Computed values

crystal & space group & case & functional & remark & result & experiment \\
\hline
K in Cu & - & - & DFT-r2SCAN & - & d(SFE)/dc -4.89 mJ/m² per at.%; pure-metal stacking-fault energy 51.1 mJ/m²; solute misfit volume 16.7 Å³ & - \\
Fe-Ir compound Fe4Ir & No. 166 & - & DFT-r2SCAN & - & shear modulus μ 86 GPa; elastic modulus 226 GPa & - \\
Sc4As2PSe & No. 123 & - & DFT-PBEsol & - & computed electronic band gap 0.00 eV & - \\
ordered Ge0.25Si0.75 & No. 115 & free holes & r2SCAN with spin–orbit coupling & The undoped crystal's own electrons and holes change the coefficient by 10 μV/K or more up to 10¹⁸ per cm³ at 600 K and up to 10¹⁹ at 900 K, and the second set's often at heavier doping and lower temperature too. Those values hang on the gap, and on giving electrons and holes the same relaxation time. r2SCAN usually makes a gap too narrow. HSE06 gives these bands a gap of 0.89 eV & maximum S²σ/τ at 300 K for abs(S) ≥ 100 μV/K 12 ×10¹⁰ W/(m K² s) & - \\
V-Mo compound V2Mo5 & No. 12 & - & DFT-r2SCAN & - & EFG tensor eigenvalue Vzz for V -0.22 ×10²¹ V/m²; V quadrupolar asymmetry parameter ηQ 0.93; modulus of the vanadium nuclear quadrupole coupling e²Qq/h 0.276 MHz; highest nuclear quadrupole resonance frequency of vanadium 0.054 MHz & - \\
Sr-Zn-In compound SrZnIn3 & No. 107 & - & DFT-r2SCAN & - & second-order elastic constant C11 76.7 GPa; second-order elastic constant C12 27.6 GPa; second-order elastic constant C13 29.4 GPa; second-order elastic constant C33 99.0 GPa; second-order elastic constant C44 30.5 GPa; second-order elastic constant C66 27.1 GPa & - \\
Hf-Rh-Cu compound Hf4RhCu & No. 123 & - & DFT-r2SCAN & - & small-sphere absorption in water over the 400–700 nm range 14 μm²/μm³; small-sphere absorption in water over the 700–1350 nm range 5.6 μm²/μm³ & - \\
CuVN2 (copper vanadium nitride) & No. 33 & - & DFT-r2SCAN & - & density 5.45 g/cm3; atomization energy per atom 5.05 eV atom⁻¹ & - \\
Fe-Rh-Pt compound Fe6RhPt & No. 123 & - & DFT-r2SCAN & - & CIELAB lightness 80; CIE 1976 a* coordinate 0.00; b* (CIELAB color) 4; chroma in the CIE L*a*b* colour space 4 & - \\
Nb-Pt compound NbPt3 & No. 221 & - & DFT-r2SCAN & - & V/N 15.7 Å3/atom & NbPt3 (P21/m): volume 15.35 Å³/atom (diffraction) \\
Ag2SnSiTe4 & No. 42 & T = 300 K & r2SCAN+rVV10 & - & percentage ratio of third-order to harmonic forces under classical thermal sampling 24; percentage contribution of four-phonon processes to the scattering of heat-carrying phonons 24; 100 × κC/(κP + κC) 23 & - \\
Ga2Al4AsBi5 & No. 156 & constrained to the Ga2Al4AsSb5 lattice & DFT-r2SCAN & - & bulk modulus B0 66 GPa & - \\
B2 MgLa & - & - & DFT (LDA) & - & elastic modulus C44 40.47 GPa; Poisson's ratio (Voigt–Reuss–Hill average) 0.272 & - \\
Zr-Cd compound ZrCd & No. 129 & (110) surface, 6.5 Å thin film & DFT-PBEsol & - & electronic DOS in a window of about ±0.2 eV centered on the Fermi energy 1.366 states/eV per atom & - \\
La2PdAl6Si4 (lanthanum palladium aluminum silicide) & No. 166 & - & DFT-r2SCAN & - & V/N 20.7 Å3/atom & - \\
Ru-Nb-Sn compound Ru2NbSn & No. 139 & - & DFT-r2SCAN & - & EFG tensor eigenvalue Vzz for Ru -0.27 ×10²¹ V/m²; Ru quadrupolar asymmetry parameter ηQ 0.00; modulus of the ruthenium nuclear quadrupole coupling e²Qq/h 2.95 MHz; highest nuclear quadrupole resonance frequency of ruthenium 0.886 MHz; EFG tensor eigenvalue Vzz for Nb -0.54 ×10²¹ V/m²; Nb quadrupolar asymmetry parameter ηQ 0.00 & - \\
amorphous La40Sr36Zr24 oxide & - & - & r2SCAN+rVV10 & a learned potential made the glass & density 5.42 g/cm3 & - \\
SbPoCl & No. 156 & - & r2SCAN+rVV10 & - & conduction-band density-of-states effective mass 0.13 m_e; NC (300 K) 1.1e+18 per cm³; energy offset of the second conduction band from the first 0.98 eV; valence-band hole effective mass 0.31 m_e; hole density-of-states effective mass 0.28 m_e; hole effective density of states (Nv) at 300 K 3.8e+18 per cm³ & - \\
Ti-Ta-Al compound TiTaAl2 & No. 123 & - & DFT-r2SCAN & - & density of states at the Fermi level with spin-orbit coupling 0.53 per eV per atom; binding energy per atom relative to free atoms (SOC included) 5.20 eV atom⁻¹ & - \\
Ba3Ga2SnSi & Imm2 & - & DFT-r2SCAN & - & small-sphere absorption in water over the 400–700 nm range 13 μm²/μm³; small-sphere absorption in water over the 700–1350 nm range 4.7 μm²/μm³ & - \\
amorphous La2O3-Ta2O5-TeO2 (molar ratio 14.1:14.1:71.8) & - & - & r2SCAN+rVV10 & a learned potential made the glass & density 6.130 g/cm3; Young's modulus E 57.020 GPa; mean cationic coordination number ⟨CN⟩ 5.168; average distance between bonded atoms 2.154 Å; formation energy per atom -2.144 eV atom⁻¹ & - \\
Ti3TaTe8 (titanium tantalum telluride) & No. 166 & - & r2SCAN+rVV10 & metallic, and in good metals electrons carry most of the heat & ratio of bulk to shear moduli (K/G) 1.74; longitudinal acoustic velocity 2.86 km s⁻¹; shear-wave speed cs 1.63 km s⁻¹; average sound velocity 1.81 km s⁻¹; θD 177 K; glass limit of κ_lat 0.37 W/(m K) & - \\
CuAu-I ordered InGaAs2 & P-4m2 & +1% uniaxial strain along [001] & SCAN+rVV10 & - & energy relative to the unstrained structure 1.167 meV atom⁻¹; uniaxial stress (tension positive) 0.656 GPa & - \\
LaCu2SbAs & No. 129 & - & DFT-r2SCAN & - & EFG tensor eigenvalue Vzz for La -0.38 ×10²¹ V/m²; La quadrupolar asymmetry parameter ηQ 0.00; modulus of the lanthanum nuclear quadrupole coupling e²Qq/h 1.88 MHz; highest nuclear quadrupole resonance frequency of lanthanum 0.403 MHz; EFG tensor eigenvalue Vzz for Sb 1.87 ×10²¹ V/m²; Sb quadrupolar asymmetry parameter ηQ 0.00 & - \\
PrSc15In16O48 & R3 & - & r2SCANh & 4f moments left out & magnetic moment 0.00 μB per atom & - \\
cobalt ditelluride & No. 186 & - & r2SCAN+rVV10 & - & worst-axis resistivity scaling figure of merit ρ0 × λ 66.4 ×10⁻¹⁶ Ω m² & - \\
In3AlN2P2 & No. 25 & - & DFT-r2SCAN & - & electronic DOS in a window of about ±0.2 eV centered on the Fermi energy 0.064 states/eV per atom & - \\
hexagonal FeGe & P6/mmm & (0001) surface & DFT-r2SCAN & - & surface formation energy 1.13 J/m^2 & - \\
AgInSeS & No. 9 & V_Ag^0, Ag-rich chemical potentials & r2SCAN+rVV10 & - & E_form 0.83 eV & - \\
BiRhS (bismuth rhodium sulfide) & No. 198 & free holes & r2SCAN with spin–orbit coupling & The undoped crystal's own electrons and holes change the coefficient by 10 μV/K or more up to 10¹⁹ per cm³ at 600 K and up to 10²⁰ at 900 K, and the second set's often at heavier doping and lower temperature too. Those values hang on the gap, and on giving electrons and holes the same relaxation time. r2SCAN usually makes a gap too narrow. HSE06 gives these bands a gap of 0.74 eV & Seebeck coefficient at 600 K and a carrier concentration of 1e+18 cm⁻³ 243 μV/K; Seebeck coefficient at 600 K and a carrier concentration of 1e+19 cm⁻³ 390 μV/K; Seebeck coefficient at 600 K and a carrier concentration of 1e+20 cm⁻³ 246 μV/K; Seebeck coefficient at 600 K and a carrier concentration of 1e+21 cm⁻³ 90 μV/K & - \\
Ba-Rh-In-Sn compound Ba2Rh4InSn & No. 164 & - & DFT-r2SCAN & - & worst-axis resistivity scaling figure of merit ρ0 × λ 787 ×10⁻¹⁶ Ω m² & - \\
Sr3GaSb3 (strontium gallium antimonide) & No. 64 & - & r2SCAN+rVV10 & - & electron effective mass along the c axis 0.37 m_e; electron effective mass along b 0.40 m_e; conduction-band effective mass along a 0.56 m_e & - \\